ordered Cd0.6Hg0.4Se0.2Te0.8(11-20) surface (R3m), film thickness 4.5 Å
functional: PBEsol+D3(BJ)
computed E_gap: 1.9 eV

orthorhombic AgInS2
functional: hybrid DFT (HSE06)
computed E_gap: 1.6 eV
experiment: band gap = 1.98 eV (300 K, polarized electroreflectance)

Sr2CdIrO6 (P2_1/c)
functional: hybrid DFT (HSE06)
computed E_gap: 2.0 eV

YBiCl6 (C2)
functional: r2SCAN+rVV10
computed E_gap: 4.5 eV

NaGeTaO5 (C2/c)
functional: hybrid DFT (HSE06)
computed E_gap: 5.2 eV

K3PO4 (Pnma)
functional: DFT (r2SCAN)
computed E_gap: 4.8 eV

Pt3Ag7 (Pmm2), (110) surface, 6.9 Å film
functional: HSE12s
computed E_gap: 0.0 eV

NbTaCr (Imma)
functional: DFT (PBEsol)
computed E_gap: 0.0 eV

Pd6PtAu2 (C2/m)
functional: hybrid DFT (HSE06)
computed E_gap: 0.0 eV

LiSnP (P6_3mc)
functional: DFT (r2SCAN)
computed E_gap: 0.9 eV

Ba3LaY3O9 (R3)
functional: hybrid DFT (HSE06)
remark: doubtful: the cells may differ in a second way, such as a distortion that only some of them made, so their differences needn't come from the stated change
computed E_gap: 5.1 eV

HgAlSBr (P3m1), at the lattice parameters of HgAlSCl
functional: vdW-DF3-opt2
computed E_gap: 1.5 eV